Calculations on BInN2 (space group P-4m2) with PBEsol (remark: doubtful) yield an average electronic part of the relative permittivity of 8.664 and a direction-averaged n(0) of 2.943.
Measurements on SrTiO3 (Pm-3m) find an electronic permittivity of 5.1 (cubic perovskite, single crystal, ellipsometry) and a refractive index of 2.2907 (at 1400 nm). Measurements on SrTiO3 (phase not stated) find a size of the birefringence of 0.0024 (single crystal, fully 18O-substituted, approximate low-temperature maximum, under 1.40 kV/cm along [110], rotating analyzer). Calculations on cubic SrTiO3 (space group Pm-3m) with PBEsol yield an average electronic part of the relative permittivity of 6.357, a direction-averaged n(0) of 2.521 and a refractive index difference ne − no of 0.000.